RuRhPt [Imm2, #44] was studied in r2SCAN, where its energy above hull equals 29 meV/atom, its cohesive energy equals 5.82 eV/atom, its states at Fermi level equals 1.06 per eV per atom, its unenhanced Sommerfeld coefficient equals 7.53 mJ/(mol K²), its density equals 15.64 g/cm³ and its formation energy with spin-orbit coupling equals -0.012 eV/atom. Within r2SCAN, epsilon-Ag2V4O11 is found to have an isochoric heat capacity (50 K) of 66 J/(mol K), an isochoric heat capacity (100 K) of 148 J/(mol K), an isochoric heat capacity (200 K) of 260 J/(mol K), an isochoric heat capacity (298 K) of 320 J/(mol K), an isochoric heat capacity (600 K) of 388 J/(mol K) and an isochoric heat capacity (1000 K) of 410 J/(mol K). A (110)-oriented surface of CoPtCu [P4mm, #99] (3.8 Å slab) was studied in PBEsol+DMFT, where its electronic heat capacity coefficient γ equals 62.07 mJ/(mol K²). TaPdHg2 [P4/mmm, #123] was studied in PBEsol+DMFT, where its electronic heat capacity coefficient γ equals 9.816 mJ/(mol K²). GaAsO4 [C2221, #20] was studied in r2SCAN, where its vibrational entropy (50 K) equals 13.2 J/(mol K), its vibrational entropy (100 K) equals 37.2 J/(mol K), its vibrational entropy (200 K) equals 82.8 J/(mol K), its vibrational entropy (298 K) equals 120.6 J/(mol K), its vibrational entropy (600 K) equals 205.2 J/(mol K) and its vibrational entropy (1000 K) equals 276.0 J/(mol K). Within PBEsol+DMFT, TiVFeCo [F-43m] (-0.8% biaxial strain in the (001) plane) is found to have an electronic heat capacity coefficient γ of 31.928 mJ/(mol K²). Within PBEsol+DMFT, IrRhCoAl3 [P4mm, #99] is found to have an electronic heat capacity coefficient γ of 6.498 mJ/(mol K²). crystalline Cu7In3 was studied in r2SCAN, where its volume change on forming from the elements equals -9.40 %, its heat of formation equals -36.6 kJ/mol and its energy above competing phases equals -15 kJ/mol. Within r2SCAN+rVV10, amorphous zirconium silicon tellurium oxide (Zr/(Zr+Si+Te) = 0.21, Si/(Zr+Si+Te) = 0.1) (remark: a learned potential made the glass) is found to have a vibrational entropy at 300 K of 2.68 k_B per atom and a zero-point energy of 67.2 meV/atom. A (11-20)-oriented surface of Ni2AuInSb [P3m1, #156] (4.2 Å slab) was studied in PBEsol+DMFT, where its electronic heat capacity coefficient γ equals 18.825 mJ/(mol K²). A (0001)-oriented surface of V3C2 [R-3c, #167] (6.8 Å slab) was studied in PBEsol+DMFT, where its electronic heat capacity coefficient γ equals 29.535 mJ/(mol K²). layered perovskite Sr2VO4 was studied in harmonic phonons (r2SCAN+U, with PBEsol+U's Born charges), where its ratio of the lowest phonon gap's upper edge to its lower (1 if there is no gap) by r2SCAN+U equals 1, its zero-point energy by r2SCAN+U equals 56.0 meV per atom, its vibrational entropy at 298 K by r2SCAN+U equals 157.5 J/(mol K) and its harmonic heat capacity at 298 K by r2SCAN+U equals 142.8 J/(mol K). In experiments on it, the heat capacity is 158 J/(mol K) (280.4 K, quoted from the authors' unpublished work). Within r2SCAN+rVV10, KSnSb [P63mc] is found to have a vibrational entropy (50 K) of 27.3 J/(mol K), a vibrational entropy (100 K) of 62.4 J/(mol K), a vibrational entropy (200 K) of 108.6 J/(mol K), a vibrational entropy (298 K) of 137.4 J/(mol K), a vibrational entropy (600 K) of 189.0 J/(mol K) and a vibrational entropy (1000 K) of 227.1 J/(mol K). Within r2SCAN, VWC [P3m1, #156] is found to have an energy above hull of 91 meV/atom, a cohesive energy of 7.08 eV/atom, a states at Fermi level of 0.45 per eV per atom, an unenhanced Sommerfeld coefficient of 3.18 mJ/(mol K²), a density of 11.77 g/cm³ and a formation energy with spin-orbit coupling of -0.320 eV/atom. Within r2SCAN, VRh6Pt5 [Cmmm, #65] is found to have an energy above hull of 21 meV/atom, a cohesive energy of 5.69 eV/atom, a states at Fermi level of 1.00 per eV per atom, an unenhanced Sommerfeld coefficient of 28.4 mJ/(mol K²), a density of 15.96 g/cm³ and a formation energy with spin-orbit coupling of -0.219 eV/atom. ScIrIn2 [Cmcm, #63] was studied in r2SCAN, where its energy above hull equals 31 meV/atom, its cohesive energy equals 4.57 eV/atom, its states at Fermi level equals 0.48 per eV per atom, its unenhanced Sommerfeld coefficient equals 4.52 mJ/(mol K²), its density equals 9.47 g/cm³ and its formation energy with spin-orbit coupling equals -0.573 eV/atom. Within PBEsol+DMFT, CoTiNi2N [P4/mmm, #123] is found to have an electronic heat capacity coefficient γ of 17.055 mJ/(mol K²). Within r2SCAN+rVV10, Rb3KS2 [P-4m2] is found to have an isochoric heat capacity (50 K) of 77.4 J/(mol K), an isochoric heat capacity (100 K) of 121.2 J/(mol K), an isochoric heat capacity (200 K) of 141.6 J/(mol K), an isochoric heat capacity (298 K) of 145.8 J/(mol K), an isochoric heat capacity (600 K) of 148.8 J/(mol K) and an isochoric heat capacity (1000 K) of 149.4 J/(mol K). ScNiSn [F-43m] was studied in r2SCAN, where its lowest optical phonon at the zone centre (negative if imaginary) equals 166.5 cm⁻¹, its mean linear thermal expansion coefficient at 300 K equals 10.68 10⁻⁶/K, its mean Grüneisen parameter at 300 K equals 1.586, its heat capacity at constant pressure at 300 K equals 73.95 J/(mol K) and its entropy at 298.15 K equals 102.57 J/(mol K). SiGe [P-6m2, #187] was studied in PET-OMAD-S (machine-learned potential), where its entropy at 298.15 K equals 53.06 J/(mol K). Ba2PdCu3 [Fmmm, #69] was studied in r2SCAN, where its energy above hull equals 57 meV/atom, its cohesive energy equals 3.48 eV/atom, its states at Fermi level equals 0.39 per eV per atom, its unenhanced Sommerfeld coefficient equals 5.52 mJ/(mol K²) and its density equals 6.39 g/cm³. Ta2Ti [I4/mmm, #139] was studied in PBEsol, where its lowest optical phonon at the zone centre (negative if imaginary) equals 134.2 cm⁻¹, its mean linear thermal expansion coefficient at 300 K equals 7.374 10⁻⁶/K, its mean Grüneisen parameter at 300 K equals 1.516, its heat capacity at constant pressure at 300 K equals 76.59 J/(mol K) and its entropy at 298.15 K equals 124.02 J/(mol K). Ca2Zn5Si [Cmcm, #63] was studied in r2SCAN, where its energy above hull equals 43 meV/atom, its cohesive energy equals 2.35 eV/atom, its states at Fermi level equals 0.52 per eV per atom, its unenhanced Sommerfeld coefficient equals 9.92 mJ/(mol K²) and its density equals 4.76 g/cm³. Hf2TiN3 [Immm, #71] was studied in r2SCAN, where its energy above hull equals 36 meV/atom, its cohesive energy equals 7.19 eV/atom, its states at Fermi level equals 0.28 per eV per atom, its unenhanced Sommerfeld coefficient equals 3.90 mJ/(mol K²), its density equals 11.2 g/cm³ and its formation energy with spin-orbit coupling equals -1.887 eV/atom.